{"compound": "Ca6O5F", "space_group": "C2/m", "method": "DFT-r2SCAN", "volume [Å³/atom]": 13.8}
{"compound": "beta-rubidium silanide", "method": "DFT-r2SCAN", "volume [Å³/atom]": 18.3}
{"compound": "rhombohedral RbCl (rubidium chloride)", "space_group": "R3m, No. 160", "method": "DFT-PBEsol", "volume [Å³/atom]": 34.9, "experiment": "RbCl (Fm-3m): volume = 35.60 Å³/atom (diffraction)"}
{"compound": "tetragonal Hg2GeTe4", "space_group": "I-4, No. 82", "method": "r²SCAN+SOC", "volume [Å³/atom]": 33.5}